First-principles data

## Ti6BAs2 (P-62m)
DFT-r2SCAN results
mass density: 5.59 g/cc
decomposition energy (negative if stable): -48 meV/atom
cohesive energy Ec: 5.33 eV per atom
Fermi-level density of states: 0.35 per eV per atom

## ordered K0.5Na0.5Ta0.5Nb0.5O3 (F-43m), Mo at the Nb position, 1 of 4 replaced
DFT-PBE results
calculated largest gap near EF: 1.291 eV
calculated electronic gap between occupied and empty levels: 0.000 eV

## Pb2Pt3Se6 (P3m1)
HSE06 with spin-orbit coupling results
proportion of conduction band edge spin polarization along one axis, HSE06 hybrid functional: 50 %
conduction-band-edge spin splitting calculated with HSE06: 5 meV
HSE06+SOC band gap: 0.55 eV
VBM spin splitting (HSE06): 85 meV
CBM k-linear spin-splitting strength (HSE06+SOC): 0.20 eV Å
overall single-axis fraction of the CBM spin texture (HSE06): 50 %

## TlCaI3 (Cmcm)
r2SCAN+rVV10 results
mass density: 5.33 g/cc
decomposition energy (negative if stable): -7 meV/atom
cohesive energy Ec: 3.19 eV per atom

## LiBe(CO3)F (R3)
DFT-HSE06 results
calculated direct gap Eg^dir: 8.51 eV

## YIrAl (Pnma)
DFT-PBE results
mass density: 8.82 g/cc
decomposition energy (negative if stable): -103 meV/atom
cohesive energy Ec: 5.93 eV per atom
Fermi-level density of states: 0.61 per eV per atom

## LiNiFeV2O8 (Cm)
r2SCAN+U results
volume per atom: 11.2 A^3/atom

## Ag2PdO2 (Immm)
DFT-HSE06 results
calculated minimum direct band gap: 2.264 eV

## ordered Ta0.5Nb0.5Mo (Imm2)
DFT-PBEsol results
volume per atom: 16.3 A^3/atom

## InAl2N3 (P3m1)
DFT-PBEsol results
lowest Γ-point phonon frequency excluding acoustic modes (imaginary reported as negative): 105.2 cm^-1
average κL at 300 K: 79.05 W m⁻¹ K⁻¹
κL perpendicular to c at 300 K: 97.55 W m⁻¹ K⁻¹
c-axis phonon thermal conductivity κph at T = 300 K: 42.03 W m⁻¹ K⁻¹
directionally averaged lattice thermal conductivity at 300 K without isotope scattering: 79.51 W m⁻¹ K⁻¹

## RbCu5S3 (Aem2), no spin
DFT-r2SCAN results
mass density: 5.48 g/cc
cohesive energy Ec: 3.64 eV per atom

## FeTa2O6 (P42/mnm)
DFT-r2SCAN results
largest atom-resolved magnetic moment: 3.46 Bohr magnetons
magnetic polarization J: 0.00 T
FM stabilisation energy against the most favourable competing order: -3 meV per magnetic atom
experimental value: ordered moment 4.08 μB (for Fe)

## NiAs-type PdSb
MACE-MPA-0 (machine-learned potential) results
K0: 101 GPa

## BaPbSnBi (Pmmm)
r2SCAN+rVV10 results
mass density: 8.68 g/cc
decomposition energy (negative if stable): 90 meV/atom
cohesive energy Ec: 3.32 eV per atom
Fermi-level density of states: 0.61 per eV per atom

## TaMnFe4Ge2 (R-3m)
DFT-PBE results
mass density: 10.23 g/cc
decomposition energy (negative if stable): 5 meV/atom
cohesive energy Ec: 5.06 eV per atom
Fermi-level density of states: 0.54 per eV per atom

## YCr4Al8 (I4/mmm)
DFT-r2SCAN results
mass density: 4.04 g/cc
decomposition energy (negative if stable): -4 meV/atom
cohesive energy Ec: 3.91 eV per atom
Fermi-level density of states: 0.28 per eV per atom

## NbC (P-6m2)
PET-OMAD-S (machine-learned potential) results
c44: 68.18 GPa
Voigt-Reuss-Hill Poisson ratio ν_VRH: 0.313
polycrystalline P-wave velocity: 7.302 km s⁻¹
isotropic aggregate VS: 3.811 km s⁻¹
elastic-constant Debye temperature TD: 565.3 K
experimental value: NbC (Fm-3m): Poisson's ratio 0.22 (experiment of Brown et al. 1966), Debye temperature 761 K (calorimetric, per gram-atom of alloy, low-temperature heat capacity)

## Ti (P6/mmm)
DFT-PBEsol results
lowest Γ-point phonon frequency excluding acoustic modes (imaginary reported as negative): 138.6 cm^-1

## LaCo2SiB (I4mm)
anisotropic Eliashberg theory in PBEsol results
anisotropic Eliashberg Tc: 0.0 K

## NiAs-type LaI
DFT-r2SCAN results
shear elastic modulus: 32 GPa
Young's modulus of elasticity: 77 GPa

## hcp Y, under an applied pressure of 1.5 GPa
DFT-r2SCAN results
in-plane ρλ product: 15.95 10⁻¹⁶ Ω m²
ρλ product along [001]: 6.242 10⁻¹⁶ Ω m²

## NiMn12Cl24F2 (P-3)
r2SCAN+U results
mass density: 3.04 g/cc

## CsCu2TaSe4 (Ama2)
r2SCAN+rVV10 results
net magnetization: 0.00 Bohr magnetons per atom

## LiZnN (F-43m)
DFT-r2SCAN results
volume per atom: 9.6 A^3/atom
experimental value: volume 9.67 Å³/atom (diffraction)

## CaCu3Ti4O12 (Im-3)
r2SCAN+U results
net magnetization: 0.00 Bohr magnetons per atom

## AgBiPCl (R3m), two-dimensional structure, layer count 1
r2SCAN+D3(BJ) results
cleavage energy Ecl: 0.92 J/m2

## HfMnAs2 (P6_3mc)
DFT-r2SCAN results
largest atom-resolved magnetic moment: 4.11 Bohr magnetons
magnetic polarization J: 0.00 T
Fermi-level spin polarization magnitude: 0.0 %
FM stabilisation energy against the most favourable competing order: -32 meV per magnetic atom

## NiAs-type TiAs (P6_3/mmc)
DFT (LDA) results
formation energy: -1.02 eV per atom

## Rb2HfI6 (P4/mnc)
DD-r2SCANH with spin-orbit coupling results
DD-r²SCANH direct–fundamental gap difference Eg,dir − Eg: 0.00 eV

## TiSnO4 (Cmmm), (100) surface, 10.0 Å slab
SCAN results
E_vac − E_CBM: 6.52 eV

## ordered Ca0.5Sr0.5TiO3 (Fm-3m)
MACE-MPA-0 (machine-learned potential) results
lowest Γ-point phonon frequency excluding acoustic modes (imaginary reported as negative): -162.2 cm^-1

## PdSn3 (Cmce)
DFT-PBE results
calculated band gap Eg: 0.00 eV